First-principles data

Formula	Space group	System	lab value	Method	Remark	Result
BaCu2SnS4	P3121	-	-	HSE06 + spin-orbit coupling	-	intrinsic thermopower at 900 K -636 uV/K
wurtzstannite Cu2S4SnZn	-	-	Cu2S4SnZn (I-4): formation enthalpy -467.6 kJ/mol, or -0.6058 eV/atom; Cu2S4SnZn (tetragonal, I-4): density 4.49 g/cm³	DFT (r2SCAN)	-	energy above the ground-state hull 10 meV/atom; cohesive energy 3.61 eV atom⁻¹; density 4.60 g cm⁻³; ΔH_f (incl. SOC) -0.564 eV atom⁻¹
Mn2Co4GeP	I41/amd	-	-	DFT (r2SCAN)	-	formation energy from the elements -0.3 eV atom⁻¹
tetragonal NiPd2Sn	P4/mmm	-	-	DFT (r2SCAN)	-	B_0 172 GPa
monoclinic Mn2N8PtSr8	C2/m	-	-	DFT (r2SCAN)	-	formation energy from the elements -0.9 eV atom⁻¹
Rb2K2OAt2	I4/mmm	-	-	r2SCAN+rVV10	-	calculated band gap E_g 1.3 eV
rhombohedral LiNbO24P6Ti3	R3	-	-	DFT (r2SCAN)	-	n(Ti 3d) per atom summed over filled states 1.9; DOS-weighted average of E − E_VBM over occupied Ti 3d states -3.90 eV; n(Nb 4d) per atom summed over filled states 2.5; DOS-weighted average of E − E_VBM over occupied Nb 4d states -4.78 eV; n(P 3p) per atom summed over filled states 1.0; DOS-weighted average of E − E_VBM over occupied P 3p states -5.18 eV
trigonal Mo2SeTe3	P3m1	at 600 K	-	r2SCAN+rVV10	-	κ_L,a 14 W m⁻¹ K⁻¹; κ_lat (b axis) 14 W m⁻¹ K⁻¹; κ_L,c 0.81 W m⁻¹ K⁻¹
FeIn2S4	Fd-3m	-	-	DFT (r2SCAN)	-	V_zz(Fe) 16.7 ×10²¹ V/m²; η of the EFG at Fe 0.00; V_zz(In) 2.03 ×10²¹ V/m²; η of the EFG at In 0.16; modulus of the indium nuclear quadrupole coupling e²Qq/h 37.9 MHz; In NQR frequency ν_NQR (highest line) 6.30 MHz
triclinic Be15In2Mg7Te24	P1	-	-	HSEsol	-	cell volume per atom 26 Å^3/atom
cubic IrSiSr	P2_13	-	-	DFT (r2SCAN)	-	mean atoms-in-molecules (AIM) charge on Sr 1.40 e; mean atoms-in-molecules (AIM) charge on Ir -2.31 e; mean atoms-in-molecules (AIM) charge on Si 0.91 e
rhombohedral Au3Cs3P2	R-3m	-	-	DFT-PBEsol	-	elastic constant C13 19.78 GPa; elastic constant C33 52.03 GPa; elastic constant C44 6.46 GPa; isotropic Poisson ratio (VRH) 0.357; longitudinal wave velocity of the polycrystalline aggregate 2.095 km/s; isotropic aggregate V_S 0.987 km/s
triclinic ClLuMoO4	P-1	at 300 K	-	DFT (r2SCAN)	-	median mean free path of heat-carrying phonons 22 nm; median group velocity v_g of the heat carriers 2.4 km/s; median phonon scattering time for heat-carrying modes 8.3 ps
NiIr4	R-3m	-	-	DFT (r2SCAN)	-	real dielectric function ε_1(633 nm) -25; dielectric loss factor ε″ at 633 nm wavelength 32
orthorhombic Cu3S4Si	Pmn2_1	-	-	DFT (r2SCAN)	-	single-crystal elastic constant C11 130 GPa; single-crystal elastic constant C12 71.5 GPa; single-crystal elastic constant C13 52.9 GPa; single-crystal elastic constant C22 131 GPa; single-crystal elastic constant C23 55.6 GPa; single-crystal elastic constant C33 181 GPa
orthorhombic Au2GePd3	Cmmm	-	-	hybrid DFT (HSE06)	-	calculated band gap E_g 0.0 eV
rhombohedral Al2Sr2Zn15	R-3m	-	-	DFT (r2SCAN)	-	interband imaginary permittivity ε″ at 3 eV 14; interband imaginary permittivity ε″ at 5 eV 3.4
Pb2MgSi2O7	P-421m	on the lattice of Ca2MgSi2O7	-	DFT-PBEsol	-	Hill shear modulus 40.53 GPa; Young's modulus E in the Hill approximation 108.0 GPa; elastic constant C11 158.7 GPa; elastic constant C12 80.48 GPa; elastic constant C13 81.35 GPa
trigonal AgB2F8Ni	P-3m1	on the lattice of PdAgB2F8	-	DFT (r2SCAN)	-	mean density of states in a window of roughly ±0.4 eV centred on E_F 0.324 states/eV per atom; near-E_F spin polarization -71.67 %; largest atomic spin magnetic moment 1.333 μ_B
tetragonal Fe6SiZn	P4/mmm	-	-	HISS	-	calculated band gap E_g 0.0 eV
BaSr3Ir	Cmcm	-	-	r2SCAN+rVV10	-	Ba 5d projected DOS at the Fermi level (states/eV per Ba atom) 0.68; Sr 4d projected DOS at the Fermi level (states/eV per Sr atom) 0.51; Ir 5d projected DOS at the Fermi level (states/eV per Ir atom) 0.15
non-crystalline (PbO)0.424(ZrO2)0.4(Al2O3)0.176	-	-	-	r2SCAN+rVV10	a learned potential made the glass	density 6.14 g cm⁻³
ErBiW2O9	Pnma	-	a = 32.112, b = 5.64, c = 3.958 Å (293 K, diffraction, on the paper's own axes)	DFT-PBE	-	cell parameter a 32.357 Å; length of lattice vector b 5.696 Å; cell parameter along the c axis 3.959 Å
L21 Co2GaV	-	-	-	DFT (r2SCAN)	-	Co root mean square displacement (1D RMSD) at 298 K 0.065 Å; V root mean square displacement (1D RMSD) at 298 K 0.059 Å; Ga root mean square displacement (1D RMSD) at 298 K 0.064 Å